First-principles data

Crystal & Space group & Functional & Remark & Result & experiment \\
\hline
AgRuTaO5 & P21/c & r2SCAN & - & density 8.20 g/cm³; energy above competing phases 49 meV/atom; cohesive energy 5.71 eV/atom; states at Fermi level 0.04 per eV per atom & - \\
amorphous Ti70Zr22Cu8 & - & r2SCAN & a learned potential made the glass & density 5.349 g/cm³; mean coordination 12.077; mean bond length 2.937 Å; formation energy 0.107 eV/atom & - \\
CuIn3P2Se2 & P-4m2 & r2SCAN+rVV10 & - & density 5.24 g/cm³; energy above competing phases 9 meV/atom; cohesive energy 3.51 eV/atom & - \\
V2Si & I4/mcm & r2SCAN & - & density 5.49 g/cm³; energy above competing phases 112 meV/atom; cohesive energy 5.14 eV/atom; states at Fermi level 0.82 per eV per atom & V2Si (phase not stated): density = 5.48 g/cm³ (288 to 298 K) \\
amorphous Ti73Hf27 oxide & - & r2SCAN+rVV10 & a learned potential made the glass & density 5.50 g/cm³ & - \\
a-Si0.86B0.07Zr0.07O0.37N1.06 & - & r2SCAN+rVV10 & a learned potential made the glass & density 3.088 g/cm³; Young's modulus 193.488 GPa; mean coordination of the cations 4.073; mean bond length 1.750 Å; formation energy -1.508 eV/atom & - \\
EuS2 & P21/c & PBEsol & - & density 5.861 g/cm³; mean distance to the nearest neighbour 2.559 Å; lattice constant a 8.085 Å; lattice constant b 3.921 Å; lattice constant c 7.725 Å; β of the conventional cell 90.20 ° & a = 7.944 Å (single crystal, 293 K, single-crystal X-ray diffraction, on the paper's own axes) \\
Ti57Cu33B10 metallic glass & - & r2SCAN & a learned potential made the glass & density 5.79 g/cm³ & - \\